Simulation summary

r2SCAN+rVV10 gives tetragonal germanous oxide [I4/m] a gap slope with pressure of -396 meV/GPa, a calculated gap slope with log volume of 6.51 eV, a calculated least direct gap slope with log volume of 6.01 eV and a hydrostatic bulk modulus of 16.4 GPa. Experimentally, VO2 (monoclinic M1, P21/c) has a bulk modulus of 194 GPa (single crystal, 300 K, single-crystal XRD equation of state). r2SCAN+U gives VO2 [C2/c] a gap slope with pressure of -19.1 meV/GPa, a calculated gap slope with log volume of 1.83 eV, a calculated least direct gap slope with log volume of 2.79 eV, a log moment slope with log volume of 0.09 and a hydrostatic bulk modulus of 95.7 GPa.